Formula	Space group	System	experimental value	Functional	Remark	Result
Ca3Mg7Zn2	R-3m	-	-	r2SCAN	-	electric field gradient V_zz at Zn -3.51 ×10²¹ V/m²; Zn quadrupolar asymmetry parameter η_Q 0.00; absolute value of eQV_zz/h at the zinc nucleus 10.4 MHz; highest zero-field quadrupole resonance frequency of the Zn nuclei 3.11 MHz
Cu₂MoO₄	P4/nbm, no. 125	-	-	HSE06	-	volume per atom 19 Å³ per atom
SnS	I4/m	-	SnS (Pnma): cohesive energy = 682 kJ/mol (heats of formation), formation enthalpy = -100 kJ/mol (298 K); SnS (orthorhombic, Pnma): density = 5.2 g/cm³	r2SCAN+rVV10	-	formation energy relative to the convex hull 112 meV atom⁻¹; cohesive energy per atom 3.68 eV per atom; mass density 4.29 g/cm³; SOC-corrected formation energy -0.401 eV per atom
Li₂MnWO₆	R3, no. 146	-	-	r2SCAN+U	-	m* of holes parallel to the (001) plane 7.6 m0; hole effective mass along c 4.4 m0
Cs₂YbCl₄	I4/mmm, no. 139	-	-	r2SCAN+SOC	-	valence-band spin splitting 0.00 meV; valence-band linear Rashba/Dresselhaus spin-splitting coefficient 0.00 eV Å; conduction-electron spin splitting 0.00 meV; conduction band spin splitting parameter α_c 0.00 eV Å
Sr₂InIrO₆	C2/m, no. 12	-	-	time-dependent r2SCAN	-	main EELS peak energy (TDDFT) 31.7 eV
Pd₅GaBi	P4/mmm, no. 123	-	-	Eliashberg theory (on r2SCAN's linear response, with PBEsol's spin-orbit correction)	-	r2SCAN electronic specific heat coefficient γ, including any spin-orbit correction 5.05 mJ/(mol K²); anisotropic Eliashberg Tc with the r2SCAN functional (incl. SOC correction, if any) 0.0 K; dimensionless e-ph coupling constant 0.20; isotropic Eliashberg T_c (r2SCAN, SOC-corrected where applicable) 0.0 K; λ_ep⟨(ħω)²⟩ in r²SCAN, including any correction for spin–orbit coupling 30 meV²; electron-phonon-coupling-weighted log-average phonon energy 10.0 meV
NiPtCu₂	C2/m, no. 12	-	-	r2SCAN	-	largest sphere-integrated spin magnetic moment 0.32 Bohr magnetons
BaZnO₂	Cmcm, no. 63	neutral native O interstitial, pure-element reservoirs, 32-atom supercell	-	SevenNet-0+D3(BJ) (machine-learned potential)	-	E_f 0.4 eV
Sr₂Au₃Zn	Fmmm, no. 69	-	-	r2SCAN	-	unscreened Drude plasma energy 5.09 eV; minimum unscreened plasma energy over polarizations 4.14 eV; position of the lowest plasmon resonance 8.00 eV; plasmonic figure of merit −ε′/ε″ at 633 nm 0.47; solar absorptance α_s (opaque) 38 %; VLT (10 nm film) 39 %
PbGe₈Si₃	P3m1, no. 156	-	-	MACE-MPA-0 (machine-learned potential)	without LO-TO splitting	highest optical phonon frequency at Γ 349 cm-1
CaMoN₃	C2/m, no. 12	-	-	HSE06	-	theoretical smallest direct band-gap energy E_g,dir 1.76 eV
beta-AgGaO₂	-	-	AgGaO2 (3-layer polytype, R-3m): bulk modulus = 169 GPa (powder, synchrotron XRD to 9.7 GPa)	r2SCAN	-	shear modulus 15.7 GPa; Young's modulus 45.0 GPa; Poisson's ratio 0.43; mass density 6.39 g/cm³; bulk modulus (K) 110 GPa; universal elastic anisotropy index 1.3
Ba₂Al₂Se₅	C2/c, no. 15	-	-	r2SCAN	-	theoretical smallest direct band-gap energy E_g,dir 3.34 eV
La₂ThS₅	Pnma, no. 62	-	-	r2SCAN	without LO-TO splitting	highest optical phonon frequency at Γ 329 cm-1
Bi₂FeSnO₆	P2₁/c, no. 14	-	-	r2SCAN+U	-	net magnetization 0.0 μB per atom
BaCa3Se4	P63/mmc	-	-	r2SCAN+rVV10	-	shear modulus 31.5 GPa; Young's modulus 78.0 GPa; Poisson's ratio 0.24; mass density 4.25 g/cm³; bulk modulus (K) 49.4 GPa; universal elastic anisotropy index 0.12
Sr2PdPt	P4/mmm	-	-	r2SCAN	-	average Bader charge of Sr 1.33 e; average Bader charge of Pd -1.21 e; average Bader charge of Pt -1.45 e
K2CoS2	Ibam	-	-	r2SCAN+rVV10	-	electron mass parallel to the c-axis 6.4 m0
MgBeZnSe₃	P3m1, no. 156	-	-	r2SCAN	-	theoretical electronic band gap 2.8 eV
Zn₄B₆O₁₃	I4̄3m, no. 217	-	bulk modulus = 196 GPa (from ultrasonic elastic constants)	r2SCAN	-	pressure shift rate of the highest-frequency vibrational mode 4.8 cm-1/GPa; γ_i of the highest-frequency mode 0.89; minimum Grüneisen coefficient of vibrational modes with wavenumbers of at least 50 cm-1 -0.7; elastic bulk modulus 201 GPa
CoV₃O₈	P1, no. 1	-	-	r2SCAN+U	-	effective mass of holes at 3° to the ac-plane normal 3.1 m0; m* of holes at 3° from the a-axis 4.8 m0
Heusler Co₂MnSn	-	(110) face, terminated by Co₂MnSn over Co₂MnSn	-	r2SCAN	-	atom-projected moment m of the Co atoms closest to the surface 1.61 Bohr magnetons; atom-projected moment m of the Mn atoms closest to the surface 3.62 Bohr magnetons
SrSbAs	Cmm2, no. 35	-	-	HSE06	-	theoretical E_g (with SOC) 0.00 eV